First-principles data

Q: What does DFT-r2SCAN give for Nd6Pd13Zn4 [Im-3m]?
A: The number of electrons in occupied 5d states per Nd atom is 2.1, the normalized first moment of the occupied Nd 5d projected density of states about E_F is -2.61 eV, the number of electrons in occupied 4d states per Pd atom is 9.4, the normalized first moment of the occupied Pd 4d projected density of states about E_F is -3.12 eV, the number of electrons in occupied 3d states per Zn atom is 10 and the normalized first moment of the occupied Zn 3d projected density of states about E_F is -7.28 eV.

Q: What does r²SCAN+rVV10 give for Ca2Sb2S5(001) surface [P2_1/c, monoclinic] (Sb-terminated, with S, Sb and S beneath)?
A: The direction-averaged surface stress (tensile positive) is 0.2 N/m.

Q: What does DFT-r2SCAN give for TiN(001)/InP(001) heterojunction with Sn replacing In at the interface (incorporated dose: 1.43x10^14 at/cm2) (remark: the reference site may not be converged; an idealized interface; this method failed its lab check on Si and Ge)?
A: The E_seg (relative to bulk InP) is -0.55 eV.

Task: estimate the HSE12s+SOC result for NbMo5PtCu [Pmm2, orthorhombic].
Answer: theoretical energy band gap 0.0 eV

Task: estimate the r²SCAN+rVV10 result for Mg2In2Te5 [P-3m1, trigonal].
Answer: V/N 32 Å³/atom

Task: estimate the DFT-r2SCAN result for Cr5Ga(10-12) surface [P-3m1, trigonal].
Answer: work function 3.7 eV

Task: estimate the DFT-r2SCAN result for LuGaO3 [P6_3cm, hexagonal].
Answer: square root of the per-axis mean-square displacement (MSD) of Lu at 0 K 0.028 Å, square root of the per-axis mean-square displacement (MSD) of Ga at 0 K 0.035 Å and square root of the per-axis mean-square displacement (MSD) of O at 0 K 0.052 Å

Q: What does HSE06+SOC give for MgHg4Se5 [I-4m2, tetragonal]?
A: The Seebeck tensor component S_aa at 300 K without doping is -450 μV/K, the Seebeck tensor component S_aa at 600 K without doping is -221 μV/K, the Seebeck tensor component S_aa at 900 K without doping is -152 μV/K, the undoped c-axis Seebeck coefficient at 300 K is -481 μV/K, the undoped c-axis Seebeck coefficient at 600 K is -270 μV/K and the undoped c-axis Seebeck coefficient at 900 K is -207 μV/K.

Task: estimate the DFT-r2SCAN result for MnAuSn2 [P-3m1].
Answer: net magnetic moment μ 0.0 μ_B/atom

Task: estimate the r²SCAN+rVV10 with HSE06 band edges result for cubic ZnS(110) on top of orthorhombic Ca2SnO4(101).
Answer: valence band step from Ca2SnO4 to ZnS 1.16 eV and conduction band step from Ca2SnO4 to ZnS 0.0878 eV

Q: What does r²SCAN+rVV10 give for the cubic InP(110)/tetragonal CdSnP2(110) interface?
A: The interfacial work of separation is 1.64 J m⁻², the shortest interatomic distance across the interface is 2.52 Å and the dipole-induced energy shift at the interface is -0.04 eV.

Q: What does r²SCAN with HSE06 band edges give for F on the S site in SrGaAlS4 [P4/nbm, tetragonal]?
A: The number of unpaired electrons (q = +1) is 0.00, the number of unpaired electrons (q = 0) is 1 and the number of unpaired electrons (q = -1) is 0.00.

Task: estimate the DFT-HSE06 result for the Zn interstitial in amorphous tantalum-oxygen (28.6 at.% Ta and 71.4 at.% O) (remark: this method failed its lab check; a learned potential made the glass).
Answer: standard deviation over sites of the +2/0 transition level above the valence band edge 0.15 eV

Task: estimate the r²SCAN+rVV10 result for Bi(HSeO3)(SeO3) [Cmc2_1, orthorhombic].
Answer: formation energy relative to the convex hull 49 meV per atom, E_coh 3.74 eV atom⁻¹, density ρ 4.69 g/cm3 and formation energy E_f calculated with spin–orbit coupling (SOC) -0.950 eV atom⁻¹

Task: estimate the r²SCAN+rVV10 result for CaSn3Se4 [Pm, monoclinic].
Answer: V/N 27 Å³/atom

Q: What does r²SCAN+rVV10 give for CaLaY2Se4 [P2/m, monoclinic]?
A: The elastic constant C11 is 129 GPa, the elastic constant C12 is 38.1 GPa, the elastic constant C13 is 58.6 GPa, the elastic constant C22 is 129 GPa, the elastic constant C23 is 58.0 GPa and the elastic constant C33 is 109 GPa.

Q: What does DFT-r2SCAN give for Sc8Ge3SiTe4 [R-3m, rhombohedral]?
A: The ε_2^inter(0.5 eV) is 4.3, the ε_2^inter(0.75 eV) is 8.6, the ε_2^inter(1 eV) is 15, the ε_2^inter(1.25 eV) is 19, the ε_2^inter(1.5 eV) is 20 and the ε_2^inter(2 eV) is 14.

Task: estimate the DFT-r2SCAN result for VMo2 [Cmcm, orthorhombic].
Answer: ε_2^inter(3 eV) 22 and ε_2^inter(5 eV) 16

Task: estimate the AM05 result for LiZn2AlO4 [I-42m].
Answer: CBM effective mass 0.33 m0

Task: estimate the r²SCAN+rVV10 result for ZnGaAlTe4 [I-4].
Answer: shear modulus 23.0 GPa, E-modulus 57.3 GPa, Poisson's coefficient ν 0.25, density ρ 5.28 g/cm3, incompressibility K 37.5 GPa and universal anisotropy index (5G_V/G_R + K_V/K_R − 6) 0.75

Q: What does r²SCAN+rVV10 give for anti-K2NiF4-type Ca4Bi2O?
A: The square root of the per-axis mean-square displacement (MSD) of Ca at 298 K is 0.109 Å, the square root of the per-axis mean-square displacement (MSD) of Bi at 298 K is 0.096 Å and the square root of the per-axis mean-square displacement (MSD) of O at 298 K is 0.170 Å.

Task: estimate the r²SCAN with HSE06 band edges result for O on the Cl site in AgBiSCl2 [Cmcm, orthorhombic] (optimal growth conditions for forming the defect) (remark: further charges may be stable).
Answer: charge-state -1 formation energy (E_F at the VB maximum) 1.89 eV

Q: What does r²SCAN+rVV10 give for La3Mg2P2S2 [R-3m, rhombohedral]?
A: The plasma energy (minimum over polarisation directions) is 0.97 eV, the middle principal plasma frequency normalised by the highest is 1, the fraction of incident solar radiation absorbed by a flat surface is 51 %, the daylight transmittance at a film thickness of 200 nm is 5 %, the plasmonic quality factor −ε_1/ε_2 at 555 nm is 0.00 and the reflectivity at 555 nm is 12 %.

Task: estimate the DFT-r2SCAN result for Sr2GeO4 [Pna21].
Answer: main Raman peak position 769 cm-1, percentage of the total Raman spectral area in the strongest line 18, scattering efficiency of the strongest Raman line 46 ×10⁻⁹ per cm per sr, combined scattering efficiency of all Raman-active modes 250 ×10⁻⁹ per cm per sr and directionally averaged high-frequency permittivity 3.23

Q: What does r²SCAN+D3(BJ) give for GeN [Pnnm, orthorhombic]?
A: The lowest ω_opt(Γ) (< 0 if imaginary) is 67.10 cm-1, the mean clamped-ion dielectric constant is 5.984 and the polarization-averaged long-wavelength refractive index is 2.446.

Task: estimate the r²SCAN+rVV10 result for amorphous Si0.56Mg0.36Al0.08Ox (remark: a learned potential made the glass).
Answer: density ρ 2.62 g/cm3

Q: What does DFT-HSE06 give for DyMoB4 [Pbam, orthorhombic]?
A: The undoped thermopower S at 300 K with relaxation time inversely proportional to the DOS is -32 μV/K, the undoped thermopower S at 600 K with relaxation time inversely proportional to the DOS is 47 μV/K and the undoped thermopower S at 900 K with relaxation time inversely proportional to the DOS is 66 μV/K.

Task: estimate the DFT-r2SCAN result for Zr5Al4(10-11) surface [P6_3/mcm, hexagonal] (Al-terminated, with Zr and Al beneath).
Answer: work function 3.9 eV

Task: estimate the vdW-DF-cx result for Nb3Te4 [P6_3/m, hexagonal].
Answer: V/N 25 Å³/atom
Experimentally, Nb3Te4 (P63/m) has a volume of 25.69 Å³/atom (diffraction).

Task: estimate the DFT-r2SCAN result for Pd15InSn4 [P4/mmm, tetragonal].
Answer: volume-normalized absorption cross section of a small nanosphere in water (400–700 nm) 14 μm²/μm³ and volume-normalized absorption cross section of a small nanosphere in water (700–1350 nm) 2.7 μm²/μm³

Q: What does DFT-r2SCAN give for NaPO3NH3 [P6_3, hexagonal] (300 K)?
A: The κ_L is 2.8 W m⁻¹ K⁻¹, the isotopically pure lattice thermal conductivity is 2.8 W m⁻¹ K⁻¹, the phonon thermal conductivity κ_ph in grains of size 100 nm is 2.5 W m⁻¹ K⁻¹, the lattice thermal diffusivity is 1.3 mm²/s and the heat capacity at constant volume (C_v) is 2.20 MJ/(m³ K).

Task: estimate the DFT-HSE06 result for WAs [P4/nmm].
Answer: theoretical energy band gap 0.0 eV